Benchmark for alpha-Al

Lattice constant a. Calculations give 4.012 Å with PBE0, 3.989 Å with r2SCAN, 4.029 Å with vdW-DF-cx, 4.015 Å with PBEsol, 3.976 Å with r2SCAN+D4, 4.022 Å with BEEF-vdW, 4.02 Å with HSE06, 4.007 Å with AM05, 4.033 Å with vdW-DF3-opt2, 4.04 Å with PBE, 4.061 Å with B3LYP, 3.986 Å with LDA, 4.034 Å with optB86b-vdW and 4.113 Å with BLYP. In the lab it is 4.05 Å and 4.049 Å (cubic).

Electron-phonon coupling. Calculations give 0.407 with PBEsol, 0.38 with linear response in r2SCAN and 0.373 with r2SCAN. In the lab it is 0.38 (by McMillan's formula) and 0.39 (empirical value).

Mean speed of sound. Calculations give 4.39 km/s with r2SCAN. Experiment gives 3.42 km/s (Debye average of CRC Handbook measured speeds).

Density. Calculations give 2.719 g/cm³ with PBE, 2.83 g/cm³ with LDA, 2.82 g/cm³ with r2SCAN+rVV10, 2.82 g/cm³ with r2SCAN and 2.768 g/cm³ with PBEsol. In the lab it is 2698 kg/m³, or 2.698 g/cm³ (293 K), 2.7 g/cm³ (cast) and 2.71 g/cm³ (rolled).

Lattice thermal conductivity at 300 K. Calculations give 21 W/(m K) with r2SCAN. In the lab it is 220 W/(m K) (thermal conductivity) and 238 W/(m K) (thermal conductivity, fcc, 293 K).

Cohesive energy. Calculations give 3.43 eV/atom with PBE, 3.59 eV/atom with r2SCAN and 3.74 eV/atom with r2SCAN+rVV10. Measurements give 324 kJ/mol, or 3.36 eV per atom (fcc, 0 K), 326 kJ/mol, or 3.38 eV per atom (fcc, heat of atomization) and 326.4 kJ/mol, or 3.383 eV per atom (enthalpy of atomization).

Thermal expansion at 300 K. Calculations give 19.8 10⁻⁶/K with LDA, 20.79 10⁻⁶/K with PBE, 22.9 10⁻⁶/K with PBEsol, fully quasi-harmonic, 17 10⁻⁶/K with r2SCAN, 19.15 10⁻⁶/K with PBEsol, 23.4 10⁻⁶/K with fully quasi-harmonic phonons in HSE06 (with r2SCAN's k-mesh correction), 20.73 10⁻⁶/K with first-order quasi-harmonic phonons in HSE06 (with r2SCAN's k-mesh correction), 17 10⁻⁶/K with r2SCAN, quasi-harmonic to first order, 17.54 10⁻⁶/K with PET-OMAD-S (machine-learned potential), 20.4 10⁻⁶/K with PBEsol, quasi-harmonic to first order and 20.6 10⁻⁶/K with PET-OMAD, quasi-harmonic to first order (on a structure that the potential relaxed and DFT didn't), by a learned potential. Measurements give 23.8 10⁻⁶/K (mean value).

Plasma energy. Calculations give 12.44 eV with PBEsol, 12.34 eV with BEEF-vdW, 12.36 eV with PBE+D3(BJ), 12.36 eV with r2SCAN+SOC, 12.43 eV with optB88-vdW, 12.4 eV with PBE+D4, 12.45 eV with PBE, 12.35 eV with r2SCAN+rVV10, 12.34 eV with r2SCAN, 12.45 eV with PW91+SOC, 12.39 eV with AM05, 12.4 eV with PBEsol+D3, 12.47 eV with RPBE and 12.58 eV with LDA. In the lab it is 14.98 eV.

Longitudinal speed of sound. Calculations give 6.668 km/s with PBE, 7.346 km/s with r2SCAN, 6.405 km/s with HSE06, 6.51 km/s with revPBE, 7.01 km/s with AM05, 4.841 km/s with CHGNet 0.3.0 (machine-learned potential), 6.721 km/s with WC, 6.884 km/s with PET-OMAD-S (machine-learned potential), 7.52 km/s with LAK, 6.61 km/s with MS2, 6.658 km/s with RPBE, 6.827 km/s with PBEsol, 6.902 km/s with PBE+D3 and 6.788 km/s with LDA. Experiment gives 6420 m/s, or 6.42 km/s (298 K, rolled), 6400 m/s, or 6.4 km/s (298 K) and 6300 m/s, or 6.3 km/s (typical value).

Poisson's ratio. Calculations give 0.32 with RPBE, 0.323 with PBE0, 0.364 with optB88-vdW, 0.317 with PBEsol, 0.342 with PET-OMat-S (machine-learned potential), 0.327 with vdW-DF-cx, 0.371 with HSE06, 0.321 with PBE, 0.283 with r2SCAN+D3(BJ), 0.291 with LAK, 0.336 with rev-vdW-DF2, 0.294 with r2SCAN, 0.291 with r2SCAN+D3 and 0.31 with PBE+D3. Measurements give 0.34 (bulk) and 0.33 (>99.5% pure).